DFT-HSE06 gives AgIn2LaBi2 in P-3m1 (on the lattice of AgLi2LaBi2) an average DOS within approximately ±0.2 eV of the Fermi level of 0.454 states/eV per atom. HSE12s gives MgCuSTe in #123 (at 4.5 GPa) an average DOS within approximately ±0.2 eV of the Fermi level of 0.290 states/eV per atom and a ⟨v$_{F}$⟩ of 6.222 10⁵ m/s. optB88-vdW gives IrIn$_{2}$ in #123 an average DOS within approximately ±0.2 eV of the Fermi level of 0.286 states/eV per atom and a ⟨v$_{F}$⟩ of 8.056 10⁵ m/s. SOGGA predicts that Nb$_{3}$Ta$_{2}$W$_{3}$ in #71 has an average DOS within approximately ±0.2 eV of the Fermi level of 0.831 states/eV per atom. DFT-r2SCAN gives CrOF$_{2}$ in #123 (remark: not the ground state) an average DOS within approximately ±0.2 eV of the Fermi level of 0.149 states/eV per atom, a degree of spin polarisation around E$_{F}$ of 100 %, a shear modulus (VRH average) of 81.56 GPa, a VRH Young's modulus of 207.0 GPa, an elastic tensor component C$_{11}$ of 350.8 GPa and an elastic tensor component C$_{12}$ of 21.42 GPa. DFT-PBEsol predicts that CuAg in Pmma has an average DOS within approximately ±0.2 eV of the Fermi level of 0.336 states/eV per atom, a shear modulus (VRH average) of 29.32 GPa, a VRH Young's modulus of 82.08 GPa, a Poisson's ratio ν$_{H}$ in the Hill approximation of 0.400, a longitudinal wave velocity of the polycrystalline aggregate of 4.162 km s⁻¹ and a polycrystalline transverse sound velocity of 1.703 km s⁻¹. WC gives Co$_{2}$Si$_{3}$ in #164 (on the lattice of Co2Al3) an average DOS within approximately ±0.2 eV of the Fermi level of 0.390 states/eV per atom. HSE03 gives Mo2IrSi3 in P4/mmm (+1% biaxial strain in the (110) plane) an average DOS within approximately ±0.2 eV of the Fermi level of 0.542 states/eV per atom, a total energy per atom referenced to zero strain of 2.445 meV atom⁻¹ and an average in-plane normal stress (+ tensile, − compressive) of 2.795 GPa. DFT-PBEsol predicts that L10 CoPt in P4/mmm (-0.75% biaxial strain in the (001) plane) has an average DOS within approximately ±0.2 eV of the Fermi level of 1.057 states/eV per atom, a ⟨v$_{F}$⟩ of 3.944 10⁵ m/s, a degree of spin polarisation around E$_{F}$ of -61.99 %, a largest local magnetic moment (spin contribution) of 1.837 Bohr magnetons and an average in-plane normal stress (+ tensile, − compressive) of -3.205 GPa. When CoPt (P4/mmm) is measured, the ordered moment is 1.7 μB (for Co, on a powder). DFT (LDA) gives the (010) surface of TiMo in Pmmn (8.9 Å film) an average DOS within approximately ±0.2 eV of the Fermi level of 1.191 states/eV per atom. LAK predicts that hexagonal Pt$_{2}$Si has an average DOS within approximately ±0.2 eV of the Fermi level of 0.197 states/eV per atom. DFT-r2SCAN predicts that Sr$_{2}$Au$_{2}$TiSe$_{5}$ in #12 has an average DOS within approximately ±0.2 eV of the Fermi level of 0.174 states/eV per atom. DFT-HSE06 gives Hf$_{2}$ZrCN$_{2}$ in #156 (+3% uniaxial strain along [11-20], other dimensions held) an average DOS within approximately ±0.2 eV of the Fermi level of 0.230 states/eV per atom, a total energy per atom referenced to zero strain of 16.17 meV atom⁻¹ and an applied uniaxial stress (σ > 0 for tension) of 13.55 GPa. TM gives a sheet of MnCoS$_{2}$ in #115 (1 layer) an average DOS within approximately ±0.2 eV of the Fermi level of 0.661 states/eV per atom. DFT-HSE06 gives D019 WCo3 in P63/mmc an average DOS within approximately ±0.2 eV of the Fermi level of 0.248 states/eV per atom, a degree of spin polarisation around E$_{F}$ of -18.77 % and a largest local magnetic moment (spin contribution) of 1.180 Bohr magnetons. DFT-PBEsol gives TiNbRu$_{2}$ in #123 an average DOS within approximately ±0.2 eV of the Fermi level of 1.023 states/eV per atom, a ⟨v$_{F}$⟩ of 3.234 10⁵ m/s, a shear modulus (VRH average) of 73.86 GPa, a VRH Young's modulus of 201.3 GPa, an elastic tensor component C$_{11}$ of 348.2 GPa and an elastic tensor component C$_{12}$ of 175.6 GPa.